First-principles data

KIn5Te8 (space group C2/m); r2SCAN+rVV10; energy above hull (E_hull) 35 meV/atom; cohesion energy 2.96 eV atom⁻¹; ρ 5.68 g/cm^3; spin-orbit-corrected formation energy per atom -0.513 eV atom⁻¹
W2MoS6 (space group P3m1), holes; HSE06 with spin–orbit coupling; S at carrier concentration 1e+18 cm⁻³ and T = 600 K 536 uV/K; S at carrier concentration 1e+19 cm⁻³ and T = 600 K 339 uV/K; S at carrier concentration 1e+20 cm⁻³ and T = 600 K 153 uV/K; S at carrier concentration 1e+21 cm⁻³ and T = 600 K 61 uV/K
Gd2W4O15 (space group P-1), (010) slab, outermost layer O, subsurface O and W; r²SCAN; E_surf 1.0 J/m²
AgBi2PdO6 (space group R3); r²SCAN; atomic volume 14 A^3/atom
SrNi2V2O8·2H2O (space group C2/m); r2SCAN+U shifted to the HSE06 gap; direct absorption edge (α = 1 μm⁻¹) 4.37 eV; calculated blueshift of the absorption onset from the bandgap 0.11 eV; direct absorption edge (α = 10 μm⁻¹) 4.55 eV; α at 589 nm (direct transitions only) 0.00 per μm; η_max of an ideal 0.5 μm thick solar cell (direct transitions only) 0.0 %
BaMgNiF6 (space group P-31c), (10-11) slab, outermost layer F, subsurface Ba, from the bulk band edges; HSE06; surface electron affinity 0.9 eV
RhAsS4 (space group C2/m); r2SCAN+rVV10; exfoliation energy 19.9 meV/Å²; energy cost per atom of exfoliating a layer 68 meV/atom; E_exf (lower-energy stacking) 20.3 meV/Å²; monolayer ionization potential 6.39 eV
niobium(IV) telluride (space group P63/mmc); r2SCAN+rVV10; g(E_F) 0.64 per eV per atom
pyrite-type CuS2(100) on top of cubic PbS(100); r2SCAN+rVV10 with HSE06 band edges (remark: this method failed a lab check: a barrier's change between two metals on one substrate); p-type SBH -0.19 eV
GdRhO3 (space group Pnma); r²SCAN; electron effective mass for density of states calculations 7.2 m_e; 300 K effective density of conduction-band states N_C 4.8e+20 cm⁻³; gap to the next-higher conduction band in the same spin channel 0.00 eV; effective mass of a hole (m*_h) 2.4 m_e; hole density-of-states effective mass 2.4 m_e; valence band effective density of states N_v at 300 K 9.2e+19 cm⁻³
Li5PuO5 (space group C2/m); r2SCAN+U; mean Bader charge on lithium atoms 0.90 e; mean Bader charge on plutonium atoms 2.52 e; mean Bader charge on oxygen atoms -1.40 e
Sr2Mg4SnGe3 (space group P-4m2); r²SCAN; unscreened free-carrier plasma energy ħω_p 4.34 eV; smallest eigenvalue of the unscreened plasma frequency tensor 0.66 eV; lowest plasmon energy 12.42 eV; solar absorptance α_s (opaque) 49 %; visible light transmission (VLT) through a 10 nm film 26 %; hyperbolic bandwidth 1.06 eV
AlB2-type HfB2 (space group P6/mmm); OFR2; atomic volume 10 A^3/atom; vs experiment: volume = 9.90 Å³/atom (diffraction)
La3Mg2Sb3O14 (space group R-3m); r²SCAN; shear modulus 89.5 GPa; elastic modulus 226 GPa; Poisson's coefficient ν 0.26; ρ 6.08 g/cm^3; K 160 GPa; universal anisotropy index (5G_V/G_R + K_V/K_R − 6) 0.03
VMnP (space group Pnma); r²SCAN; mean atomic spin moment of manganese including its induced spin density 2 μ_B
BaCo0.5Mg0.5F4 (space group P1), random alloy; r2SCAN+U; average first-neighbour Co–F interatomic distance 2.05 Å; average first-neighbour Mg–F interatomic distance 2.00 Å
V3Mn2Al (space group P4mm); r²SCAN; CIELAB lightness L* 77; CIELAB a* 0.00; CIELAB b* -2; CIE 1976 a,b chroma 2
MnNi2Al3 (space group P4/mmm); PET-OMat-S (machine-learned potential); shear modulus (VRH average) 73.54 GPa; E_Hill 190.3 GPa; C11 233.7 GPa; C12 104.4 GPa; C13 133.9 GPa; C33 176.1 GPa
carbon ditelluride (space group Cmce), at 6 GPa; r2SCAN+D3(BJ); maximum distance from C to its first-shell neighbors 1.929 Å; relative volume change -32.53 %
cobalt orthogermanate (space group I-42d); HSE06; average altermagnetic spin splitting (HSE06) 0.038 eV
Pt3Au5 (space group Cmmm); PET-MAD-S 1.6 (machine-learned potential) (remark: doubtful: it relaxed to a cell whose proportions differ from the given one's by over 8%); bulk modulus B 152 GPa
HfV2O6 (space group C2/m); r2SCAN+U; ρ 5.10 g/cm^3; energy above the lowest-energy combination of other phases 57 meV/atom
a-Mo3Si2; r²SCAN (remark: a learned potential made the glass); mass density 7.78 g/cm^3
La2MnZnAs2S2 (space group P-4m2), -0.5% biaxial strain in the (100) plane; HSEsol; maximum site-projected spin moment 4.222 μ_B
La6GeP2S3 (space group C2/m); r2SCAN+rVV10; elastic constant C11 171 GPa; elastic constant C12 28.8 GPa; elastic constant C13 31.6 GPa; elastic constant C22 137 GPa; elastic constant C23 70.5 GPa; elastic constant C33 129 GPa
BaTmAuTe3 (space group Cmcm); r2SCAN+rVV10; hole eff. mass (a direction) 0.18 m_e; hole effective mass along the c axis 0.69 m_e; effective mass of holes in the b direction 0.94 m_e
Re(0001) bonded to NiGe(111) (MnP type); r2SCAN+rVV10; interfacial cleavage energy 3.98 J/m²; work of adhesion (limited to the metal's work of cohesion) 3.98 J/m²; angle of contact 76 degrees; interfacial separation 1.98 Å
Sr2IrB10 (space group Pbam); r²SCAN; real dielectric function ε_1(633 nm) 10; ε″(633 nm) 9.3
GaCr2O5 (space group Cmcm); r2SCAN+rVV10; largest atomic magnetic moment 2.04 μ_B; magnetization 0.68 T; magnitude of the spin polarization at the Fermi level 100 %; energy change from FM to the most stable non-FM ordering 6 meV per magnetic atom
BaLaCuSe2S (space group Cmcm), electrons; r2SCAN with spin–orbit coupling; S at carrier concentration 1e+18 cm⁻³ and T = 600 K -523 uV/K; S at carrier concentration 1e+19 cm⁻³ and T = 600 K -327 uV/K; S at carrier concentration 1e+20 cm⁻³ and T = 600 K -146 uV/K
LiSbS2 (space group C2/c), holes; HSE06 with spin–orbit coupling; S at carrier concentration 1e+18 cm⁻³ and T = 300 K 342 uV/K; S at carrier concentration 1e+19 cm⁻³ and T = 300 K 159 uV/K; S at carrier concentration 1e+20 cm⁻³ and T = 300 K 48 uV/K
MnFe6Ge6 (space group P6/mmm); r²SCAN; rms thermal displacement of Mn atoms parallel to c at 298 K 0.141 Å; √⟨u_⊥c²⟩ of Mn at 298 K 0.133 Å; rms thermal displacement of Fe atoms parallel to c at 298 K 0.067 Å; √⟨u_⊥c²⟩ of Fe at 298 K 0.067 Å; rms thermal displacement of Ge atoms parallel to c at 298 K 0.070 Å; √⟨u_⊥c²⟩ of Ge at 298 K 0.080 Å